Ti2In4Sn (P4/mbm) | r²SCAN | largest local moment 0.78 Bohr magnetons | magnetisation μ0M 0.00 T | Fermi-level spin polarization magnitude 0.00 % | FM stabilisation energy against the most favourable competing order -24 meV per magnetic atom
La2PbSe (I41/amd) | r²SCAN+rVV10 | interband imaginary permittivity ε″ at 0.5 eV 25 | interband imaginary permittivity ε″ at 0.75 eV 21 | interband imaginary permittivity ε″ at 1 eV 17 | interband imaginary permittivity ε″ at 1.25 eV 15 | interband imaginary permittivity ε″ at 1.5 eV 13 | interband imaginary permittivity ε″ at 2 eV 9.1
Bi4Se3S3 (Pmc21) | r²SCAN+rVV10 | conduction-band effective mass 0.56 m0
Li6Gd2UN6 (P-31m) | r²SCAN | spacing between the uppermost valence band and the next one of like spin 0.35 eV
BaPtRuO6 (P312) | r²SCAN | vib. free energy (50 K) 62 meV per atom | vib. free energy (100 K) 60 meV per atom | vib. free energy (200 K) 49 meV per atom | vib. free energy (298 K) 29 meV per atom | vib. free energy (600 K) -66 meV per atom | vib. free energy (1000 K) -247 meV per atom
rock-salt CaO (Fm-3m) | MACE-MPA-0+D3(BJ) (machine-learned potential) | V/N 13.7 Å^3/atom [experiment: volume 13.95 Å³/atom (298 K, diffraction)]
ScMg2Ga6 (P6/mmm) | r²SCAN | shortest Ga–Ga distance 2.55 Å | closest Mg–Ga contact distance 3.00 Å | closest Sc–Ga contact distance 3.00 Å
CsAgUTe3 (Cmcm) | r²SCAN+rVV10 | stiffness coefficient c11 51.7 GPa | stiffness coefficient c12 16.1 GPa | stiffness coefficient c13 9.3 GPa | stiffness coefficient c22 28.3 GPa | stiffness coefficient c23 15.2 GPa | stiffness coefficient c33 74.3 GPa
ferrous bromide (FeBr2) (C2/m) | r²SCAN+U+rVV10 (remark: elastically unstable) | theoretical density 4.68 g/cc [experiment: FeBr2 (phase not stated): density 4.636 g/cm³ (298 K, hexagonal crystals)]
AgZn6Al5 (C2/m) | r²SCAN | real part of the dielectric function at 633 nm -27 | dielectric loss factor ε″ at 633 nm wavelength 20
ZnGa2SeSTe2 (P1), -1% biaxial strain in the (100) plane | r²SCAN | V/N 26.3 Å^3/atom
caesium hexafluorotitanate (Cs2TiF6) (Fm-3m) | r²SCAN shifted to the HSE06 gap | lowest photon energy with direct absorption coefficient α_dir ≥ 10 μm⁻¹ 7.61 eV | optical absorption coefficient for vertical transitions at a wavelength of 589 nm 0.00 per μm | photovoltaic efficiency limit of a 0.5 μm film from direct optical transitions 0.0 %